Computed values

compound & symmetry & system & functional & atomic volume [Å^3/atom] & lab value \\
\hline
C$_{18}$H$_{12}$N$_4$ & P$\bar{1}$ & under 1 GPa & rVV10 & 9.8 & C18H12N4 (P-1) at ambient pressure: volume = 11.19 Å³/atom (295 K, diffraction) \\
SnPt2Se6 & R-3 & - & r2SCAN+D3(BJ) & 23.3 & - \\
LaNi3Al2 & P6/mmm & - & DFT (r2SCAN) & 15.6 & - \\
GaCu$_2$LiS$_4$ & I$\bar{4}$ & - & DFT (r2SCAN) & 18.6 & - \\